{"formula": "AgInSe₂", "sg": "R3̄m, rhombohedral", "xc": "DFT-r2SCAN", "phonon entropy at 50 K [J/(mol K)]": 34.0, "phonon entropy at 100 K [J/(mol K)]": 82.0, "phonon entropy at 200 K [J/(mol K)]": 144.4, "phonon entropy at 298 K [J/(mol K)]": 182.8, "phonon entropy at 600 K [J/(mol K)]": 251.6, "phonon entropy at 1000 K [J/(mol K)]": 302.4}
{"formula": "Sc₃ZrTi₂N₆", "sg": "C2/m, monoclinic", "xc": "DFT-r2SCAN", "energy above hull (E_hull) [meV per atom]": 33, "energy of cohesion [eV/atom]": 6.71, "total density of states (TDOS) at EF [per eV per atom]": 0.31, "band-structure Sommerfeld coefficient γ_band [mJ/(mol K²)]": 8.9, "calculated density [g/cm^3]": 5.20}
{"formula": "Y₂MgCu₂", "sg": "C2/c, monoclinic", "xc": "DFT-r2SCAN", "energy above hull (E_hull) [meV per atom]": 50, "energy of cohesion [eV/atom]": 3.73, "total density of states (TDOS) at EF [per eV per atom]": 0.73, "band-structure Sommerfeld coefficient γ_band [mJ/(mol K²)]": 8.60, "calculated density [g/cm^3]": 5.09}
{"formula": "TaNb₂Au₆", "sg": "R3̄m, rhombohedral", "case": "at 2 GPa", "xc": "PBEsol+DMFT", "electronic specific-heat coefficient γ [mJ/(mol K²)]": 6.714}
{"formula": "RuRh₃Zn₂", "sg": "P4/mmm, tetragonal", "xc": "DFT-r2SCAN", "energy above hull (E_hull) [meV per atom]": 64, "energy of cohesion [eV/atom]": 4.49, "total density of states (TDOS) at EF [per eV per atom]": 0.59, "band-structure Sommerfeld coefficient γ_band [mJ/(mol K²)]": 8.40, "calculated density [g/cm^3]": 11.14}
{"formula": "Sr₃InTi₂O₉", "sg": "P3̄m1, trigonal", "xc": "DFT-r2SCAN", "energy above hull (E_hull) [meV per atom]": 78, "energy of cohesion [eV/atom]": 5.80, "total density of states (TDOS) at EF [per eV per atom]": 0.31, "band-structure Sommerfeld coefficient γ_band [mJ/(mol K²)]": 10.9, "calculated density [g/cm^3]": 5.33}
{"formula": "CaYIr₂Ge₄", "sg": "Immm, orthorhombic", "xc": "DFT-r2SCAN", "energy above hull (E_hull) [meV per atom]": 28, "energy of cohesion [eV/atom]": 5.24, "total density of states (TDOS) at EF [per eV per atom]": 0.31, "band-structure Sommerfeld coefficient γ_band [mJ/(mol K²)]": 5.84, "calculated density [g/cm^3]": 8.81, "formation enthalpy with spin-orbit coupling [eV/atom]": -0.739}
{"formula": "amorphous Al54La46 oxynitride with 14% N", "xc": "r²SCAN+rVV10", "remark": "a learned potential made the glass", "phonon contribution to the entropy at room temperature [k_B per atom]": 2.37, "zero-point energy [meV per atom]": 71.8}
{"formula": "BaCuSb", "sg": "P6₃/mmc, hexagonal", "xc": "r²SCAN+rVV10", "isochoric heat capacity CV at T = 50 K [J/(mol K)]": 38.1, "isochoric heat capacity CV at T = 100 K [J/(mol K)]": 61.2, "isochoric heat capacity CV at T = 200 K [J/(mol K)]": 71.1, "isochoric heat capacity CV at T = 298 K [J/(mol K)]": 72.9, "isochoric heat capacity CV at T = 600 K [J/(mol K)]": 74.4, "isochoric heat capacity CV at T = 1000 K [J/(mol K)]": 74.7}
{"formula": "Ni₃Pd₂Se₈", "sg": "C2/m, monoclinic", "xc": "DFT-r2SCAN", "energy above hull (E_hull) [meV per atom]": 68, "energy of cohesion [eV/atom]": 3.54, "total density of states (TDOS) at EF [per eV per atom]": 0.48, "band-structure Sommerfeld coefficient γ_band [mJ/(mol K²)]": 14.8, "calculated density [g/cm^3]": 6.85}
{"formula": "glassy Se₀.₄₇S₀.₂₂Ge₀.₂Ag₀.₁₁", "xc": "r²SCAN+rVV10", "remark": "a learned potential made the glass", "phonon contribution to the entropy at room temperature [k_B per atom]": 4.73, "zero-point energy [meV per atom]": 30.1}
{"formula": "Sr₄Al₃Ge", "sg": "Pmm2, orthorhombic", "xc": "DFT-r2SCAN", "energy above hull (E_hull) [meV per atom]": 64, "energy of cohesion [eV/atom]": 3.09, "total density of states (TDOS) at EF [per eV per atom]": 0.65, "band-structure Sommerfeld coefficient γ_band [mJ/(mol K²)]": 12.32, "calculated density [g/cm^3]": 3.23}
{"formula": "CaFeAgP", "sg": "P4/nmm, tetragonal", "xc": "DFT-r2SCAN", "energy above hull (E_hull) [meV per atom]": 102, "energy of cohesion [eV/atom]": 3.81, "total density of states (TDOS) at EF [per eV per atom]": 0.41, "band-structure Sommerfeld coefficient γ_band [mJ/(mol K²)]": 3.88, "calculated density [g/cm^3]": 5.12}
{"formula": "TaNb₂WS₈", "sg": "Imm2, orthorhombic", "xc": "PBEsol+DMFT", "electronic specific-heat coefficient γ [mJ/(mol K²)]": 20.33}
{"formula": "Ca₃Gd₄O₉", "sg": "R3, rhombohedral", "xc": "DFT-r2SCAN", "isochoric heat capacity CV at T = 50 K [J/(mol K)]": 74, "isochoric heat capacity CV at T = 100 K [J/(mol K)]": 171, "isochoric heat capacity CV at T = 200 K [J/(mol K)]": 288, "isochoric heat capacity CV at T = 298 K [J/(mol K)]": 338, "isochoric heat capacity CV at T = 600 K [J/(mol K)]": 381, "isochoric heat capacity CV at T = 1000 K [J/(mol K)]": 392}
{"formula": "Ca2ScTaO6", "sg": "P21/m", "xc": "DFT-r2SCAN", "phonon entropy at 50 K [J/(mol K)]": 9, "phonon entropy at 100 K [J/(mol K)]": 44, "phonon entropy at 200 K [J/(mol K)]": 126, "phonon entropy at 298 K [J/(mol K)]": 197, "phonon entropy at 600 K [J/(mol K)]": 349, "phonon entropy at 1000 K [J/(mol K)]": 471}
{"formula": "Bi2MgHfO6", "sg": "R3", "xc": "DFT-r2SCAN", "phonon entropy at 50 K [J/(mol K)]": 27, "phonon entropy at 100 K [J/(mol K)]": 75, "phonon entropy at 200 K [J/(mol K)]": 166, "phonon entropy at 298 K [J/(mol K)]": 241, "phonon entropy at 600 K [J/(mol K)]": 397, "phonon entropy at 1000 K [J/(mol K)]": 520}
{"formula": "Pd8GaAl2", "sg": "C2/m", "xc": "DFT-r2SCAN", "energy above hull (E_hull) [meV per atom]": 33, "energy of cohesion [eV/atom]": 4.51, "total density of states (TDOS) at EF [per eV per atom]": 0.34, "band-structure Sommerfeld coefficient γ_band [mJ/(mol K²)]": 8.9, "calculated density [g/cm^3]": 10.06}
{"formula": "ThCr2Si2-type LaCo₂Si₂", "xc": "PBEsol+DMFT", "electronic specific-heat coefficient γ [mJ/(mol K²)]": 8.995}
{"formula": "PaHCl₂", "sg": "R3m, rhombohedral", "xc": "r²SCAN+rVV10", "energy above hull (E_hull) [meV per atom]": 0.0, "energy of cohesion [eV/atom]": 4.56, "total density of states (TDOS) at EF [per eV per atom]": 0.04, "band-structure Sommerfeld coefficient γ_band [mJ/(mol K²)]": 0.36, "calculated density [g/cm^3]": 6.04, "formation enthalpy with spin-orbit coupling [eV/atom]": -1.584}
{"formula": "Y₇InSe₅", "sg": "Cmcm, orthorhombic", "xc": "r²SCAN+rVV10", "energy above hull (E_hull) [meV per atom]": 0.0, "energy of cohesion [eV/atom]": 5.28, "total density of states (TDOS) at EF [per eV per atom]": 0.57, "band-structure Sommerfeld coefficient γ_band [mJ/(mol K²)]": 17.4, "calculated density [g/cm^3]": 5.72}
{"formula": "Ti6Pd5Cu", "sg": "Immm", "xc": "DFT-r2SCAN", "energy above hull (E_hull) [meV per atom]": 47, "energy of cohesion [eV/atom]": 4.84, "total density of states (TDOS) at EF [per eV per atom]": 0.80, "band-structure Sommerfeld coefficient γ_band [mJ/(mol K²)]": 22.8, "calculated density [g/cm^3]": 8.02}
{"formula": "HfZrMoPt", "sg": "F4̄3m, cubic", "xc": "DFT-r2SCAN", "energy above hull (E_hull) [meV per atom]": 51, "energy of cohesion [eV/atom]": 6.47, "total density of states (TDOS) at EF [per eV per atom]": 0.37, "band-structure Sommerfeld coefficient γ_band [mJ/(mol K²)]": 3.52, "calculated density [g/cm^3]": 12.9, "formation enthalpy with spin-orbit coupling [eV/atom]": -0.632}
{"formula": "Mg11Ir2", "sg": "I-43m", "xc": "DFT-r2SCAN", "energy above hull (E_hull) [meV per atom]": 5, "energy of cohesion [eV/atom]": 2.79, "total density of states (TDOS) at EF [per eV per atom]": 0.41, "band-structure Sommerfeld coefficient γ_band [mJ/(mol K²)]": 12.6, "calculated density [g/cm^3]": 4.37, "formation enthalpy with spin-orbit coupling [eV/atom]": -0.234}
{"formula": "AmPd₂Pt₃", "sg": "P6/mmm, hexagonal", "xc": "DFT-r2SCAN", "energy above hull (E_hull) [meV per atom]": 0.0, "energy of cohesion [eV/atom]": 5.16, "total density of states (TDOS) at EF [per eV per atom]": 1.26, "band-structure Sommerfeld coefficient γ_band [mJ/(mol K²)]": 17.76, "calculated density [g/cm^3]": 15.81, "formation enthalpy with spin-orbit coupling [eV/atom]": -0.579}
{"formula": "CsCl-type NiSi", "xc": "r²SCAN with the coupling to phonons", "linear specific heat coefficient γel (r2SCAN, incl. any SOC correction) [mJ/(mol K²)]": 1.48, "measured": "NiSi (Pnma): Sommerfeld coefficient 1.73 mJ/(mol K²)"}
{"formula": "CrRh₃S₄", "sg": "P4̄3m, cubic", "xc": "DFT-r2SCAN", "energy above hull (E_hull) [meV per atom]": 205, "energy of cohesion [eV/atom]": 4.44, "total density of states (TDOS) at EF [per eV per atom]": 0.58, "band-structure Sommerfeld coefficient γ_band [mJ/(mol K²)]": 10.96, "calculated density [g/cm^3]": 5.05}
{"formula": "MnGaRuO₆", "sg": "P4₂nm, tetragonal", "xc": "r²SCAN+U", "energy above hull (E_hull) [meV per atom]": 9, "total density of states (TDOS) at EF [per eV per atom]": 0.08, "band-structure Sommerfeld coefficient γ_band [mJ/(mol K²)]": 1.71, "calculated density [g/cm^3]": 5.96}
{"formula": "Zr₂CoRh", "sg": "Pmn2₁, orthorhombic", "xc": "DFT-r2SCAN", "energy above hull (E_hull) [meV per atom]": 80, "energy of cohesion [eV/atom]": 5.90, "total density of states (TDOS) at EF [per eV per atom]": 0.49, "band-structure Sommerfeld coefficient γ_band [mJ/(mol K²)]": 4.56, "calculated density [g/cm^3]": 8.27}
{"formula": "Ba₂Pd₂Si", "sg": "Fdd2, orthorhombic", "xc": "DFT-r2SCAN", "energy above hull (E_hull) [meV per atom]": 38, "energy of cohesion [eV/atom]": 4.07, "total density of states (TDOS) at EF [per eV per atom]": 0.10, "band-structure Sommerfeld coefficient γ_band [mJ/(mol K²)]": 1.20, "calculated density [g/cm^3]": 6.61}
{"formula": "BaMg2O3", "sg": "Immm", "xc": "PET-OMAD-S (machine-learned potential)", "lowest q = 0 optical phonon frequency ν_opt (minus sign if imaginary) [cm⁻¹]": 102.1, "average linear thermal expansion coefficient at room temperature [ppm/°C]": 12.26, "Grüneisen parameter at room temperature": 1.614, "constant-pressure heat capacity (Cp) at room temperature [J/(mol K)]": 123.48, "S at 298.15 K [J/(mol K)]": 126.42}
{"formula": "LaBi₃S₆", "sg": "P2₁/m, monoclinic", "xc": "r²SCAN+rVV10", "isochoric heat capacity CV at T = 50 K [J/(mol K)]": 86, "isochoric heat capacity CV at T = 100 K [J/(mol K)]": 163, "isochoric heat capacity CV at T = 200 K [J/(mol K)]": 220, "isochoric heat capacity CV at T = 298 K [J/(mol K)]": 235, "isochoric heat capacity CV at T = 600 K [J/(mol K)]": 246, "isochoric heat capacity CV at T = 1000 K [J/(mol K)]": 248}